Task: estimate the r²SCAN+rVV10 result for FrYbCl3 in Pm-3m.
Answer: mean Bader charge (Fr) 0.88 e, mean Bader charge (Yb) 1.59 e and mean Bader charge (Cl) -0.83 e

Task: estimate the HSE06+D3 result for Bi2H2ClI3 in P3m1.
Answer: theoretical band gap 1.51 eV

Task: estimate the r²SCAN+rVV10 shifted to the HSE06 gap result for Tb6RhBr10 in P-1.
Answer: refractive index at long wavelengths 2.80, electronic permittivity 7.86, refractive index at 589 nm 2.02, birefringence at long wavelengths 0.354, birefringence at 589 nm 0.542 and onset of direct absorption at 1 per μm 0.53 eV

Q: What does r2SCAN give for TiCuZn2 in P4/mmm?
A: The absorption of a small sphere in water (400 to 700 nm) is 16 μm²/μm³ and the absorption of a small sphere in water (700 to 1350 nm) is 7.2 μm²/μm³.

Q: What does a learned potential, on a structure that the potential relaxed and DFT didn't give for Y3GaTe5Se in Cmc2_1?
A: The volume by a learned potential, on a structure that it relaxed and DFT didn't is 30.47 Å³ per atom, the formation energy by a learned potential, on a structure that it relaxed and DFT didn't is -1.373 eV per atom and the energy above rivals by a learned potential, on a structure that it relaxed and DFT didn't is 71 meV per atom.

Task: estimate the r2SCAN result for Zr3PbO8 in P-43m.
Answer: volume 11.5 Å³/atom

Q: What does r²SCAN + SOC give for holes in CuGa3As2Se2 in P-4m2 (remark: The undoped crystal's own electrons and holes change the coefficient by 10 μV/K or more up to 10¹⁹ per cm³ at 600 K and up to 10²⁰ at 900 K, and the second set's often at heavier doping and lower temperature too. Those values, of which some even have their sign reversed, hang on the gap, and on giving electrons and holes the same relaxation time. r2SCAN usually makes a gap too narrow. HSE06 gives these bands a gap of 0.91 eV)?
A: The Seebeck coefficient at 900 K (doping 1e+18 per cm³) is -134 μV/K, the Seebeck coefficient at 900 K (doping 1e+19 per cm³) is 50 μV/K, the Seebeck coefficient at 900 K (doping 1e+20 per cm³) is 302 μV/K and the Seebeck coefficient at 900 K (doping 1e+21 per cm³) is 146 μV/K.

Q: What does r2SCAN give for LaZnSn in P-6m2?
A: The interband ε2 (0.5 eV) is 11, the interband ε2 (0.75 eV) is 25, the interband ε2 (1 eV) is 13, the interband ε2 (1.25 eV) is 27, the interband ε2 (1.5 eV) is 28 and the interband ε2 (2 eV) is 15.

Q: What does HSE06 give for cubic HfV2O7 in Pa-3?
A: The electronic permittivity is 3.47, the refractive index is 1.86, the birefringence is 0.000, the reflectance below the gap is 0.091 and the electronic polarisability is 18.9 Å³ per formula unit.

Task: estimate the HSE06 result for Cs4Mg2Cd2Sb3P in Fmm2 (at 1.5 GPa).
Answer: theoretical band gap 0.88 eV

Task: estimate the r²SCAN+rVV10 result for Pnma HfSi(110) on P-4m2 InGaP2(001) [zincblende (100)].
Answer: shortest distance across 2.22 Å and interface dipole 0.187 eV

Q: What does r²SCAN+rVV10 give for HgTe in P2_1/m (no spin)?
A: The volume is 34.2 Å³/atom.
When HgTe (F-43m) is measured, the volume is 33.85 Å³/atom (diffraction).

Task: estimate the r²SCAN shifted to the HSE06 gap result for AuSbOSe in P21.
Answer: refractive index at long wavelengths 2.54, electronic permittivity 6.47, refractive index at 589 nm 2.79, birefringence at long wavelengths 0.071, birefringence at 589 nm 0.084 and onset of direct absorption at 1 per μm 2.58 eV

Task: estimate the LDA result for Ba4N2FCl in R-3m.
Answer: theoretical band gap 0.91 eV

Task: estimate the r²SCAN+rVV10 and HSE06 result for Cu(OH)F in P2_1/c.
Answer: strongest infrared line 3165 cm-1, strongest infrared line's intensity 2628 km/mol, total infrared intensity 3348 km/mol and highest polar longitudinal frequency 3372 cm-1

Task: estimate the r2SCAN result for Hf3Mn2Ni in P4/mmm.
Answer: states at the Fermi level 0.49 per eV per atom